[r2SCAN+SOC] HfTaNbC2 (Imm2, No. 44), +2% biaxial strain in the (001) plane, other dimensions held: density of states within about 0.2 eV of the Fermi level = 0.305 states/eV per atom
[r2SCAN] Mg6RhAg (I4/mmm, No. 139) (remark: metallic, and in good metals electrons carry most of the heat): bulk over shear modulus = 1.70, longitudinal sound speed = 5.10 km/s, transverse sound speed = 2.93 km/s, mean sound speed = 3.25 km/s, Debye temperature = 362 K, minimum lattice thermal conductivity = 0.85 W/(m K)
[r2SCAN+DMFT at 600 K with a fixed double counting, paramagnetic] Fe2GaSi (Fm-3m), double counting: fixed, bands: r2scan, kelvin: 600: paramagnet's gap by DMFT = 0.0 eV, mass enhancement by DMFT = 1.40
[r2SCAN] ZrFeZn (Imma): width of hyperbolic range = 0.00 eV, mean interband ε2 from 800 to 2500 nm = 37
[r2SCAN+rVV10] C12H8Br2O4S2 (C2/c, No. 15): volume = 11.8 Å³ per atom
[r2SCAN] LiScPu2O8 (Cmmm, No. 65): volume = 12.6 Å³ per atom
[PBEsol] CaPdO3 (P6322, No. 182) (remark: doubtful): hole mass (harmonic mean over directions) = 2.896 m_e
[r2SCAN] MgAgSn (F-43m), (110) surface, 13.7 Å film: work function = 4.29 eV
[r2SCAN] Ta2MoRh (P4/mmm, No. 123): mean interband ε2 from 800 to 2500 nm = 37
[optPBE-vdW] AuAlZn (P4/nmm), 1 + 1 superlattice: calculated band gap = 0.00 eV
[r2SCAN+D3(BJ)] Ca3Cu2O4Br2 (I4/mmm, No. 139), sheet, 2 layers: work function = 5.73 eV
[DD-RSH-CAM with spin-orbit coupling] LiCuAl2S4 (I-4): calculated band gap = 4.60 eV
[r2SCAN+rVV10] TlPrP2S7 (P21/c, No. 14): electron density of states mass = 3.4 m_e, effective density of conduction states at 300 K = 1.6e+20 per cm³, distance to the next conduction band = 0.00 eV, hole mass = 1.5 m_e, hole density of states mass = 2.0 m_e, effective density of valence states at 300 K = 6.9e+19 per cm³
[GW (G₀W₀@r2SCAN)] Rb2Te5 (C2/m, No. 12): calculated band gap = 0.96 eV
[HSE06] In3Al5O12 (Ia-3d): calculated least direct gap = 4.29 eV, calculated band gap with spin-orbit coupling = 4.23 eV
[r2SCAN+rVV10] CsTl2NbO4 (Pmn21, No. 31): field gradient Vzz (Cs) = 6.27 ×10²¹ V/m², field gradient's asymmetry (Cs) = 0.83, quadrupole coupling size (Cs) = 0.520 MHz, highest NQR line (Cs) = 0.103 MHz, field gradient Vzz (Tl) = -7.54 ×10²¹ V/m², field gradient's asymmetry (Tl) = 0.31
[PBEsol+U] Ba5Ir2O10 (C2221): static permittivity = 26.8
[HLE16] Al2AsSb (Pmc21): calculated smallest direct gap = 1.393 eV
[r2SCAN] CaPbF6 (R-3, No. 148): energy of formation = -2.82 eV per atom
[r2SCAN] LiCuSnO4 (C2/m, No. 12): electron mass (along b) = 3.8 m_e, electron mass (at 7° from [10−1]) = 28 m_e, electron mass (at 27° from the normal to the ab plane) = 36 m_e
[r2SCAN+U] V3(BO3)2 (Pnnm, No. 58): shear modulus = 67 GPa, Young's modulus = 175 GPa
[r2SCAN] ScNiRh (Imma, No. 74): unscreened plasma energy of free electrons = 4.05 eV, least unscreened plasma energy over polarisations = 3.81 eV, lowest plasmon = 9.73 eV, plasmonic quality −ε1/ε2 at 633 nm = 0.21, sunlight absorbed by an opaque piece = 34 %, daylight through a 10 nm film = 16 %
[HSE06] AgGaSSe (I212121), on the lattice of AgInSSe: calculated band gap = 1.48 eV [measured: AgGaSSe (alloy, I-42d): band gap = 2.33 eV (nanostructure, UV-vis absorption edge extrapolation)]
[PBEsol] Ni9Al2Si (P4/mmm, No. 123), at 3 GPa: density of states within about 0.4 eV of the Fermi level = 0.958 states/eV per atom